LaCu2 [P6/mmm]
functional: optB88-vdW
volume: 20.8 Å³/atom
experimental value: volume = 20.76 Å³/atom (diffraction)

ZrHCl [R-3m]
functional: r²SCAN+rVV10
volume: 15.2 Å³/atom

Pt4Se3Br2 [I-4m2]
functional: r2SCAN
volume: 23.7 Å³/atom

In2HfI6 [P-31m]
functional: LDA
volume: 38.3 Å³/atom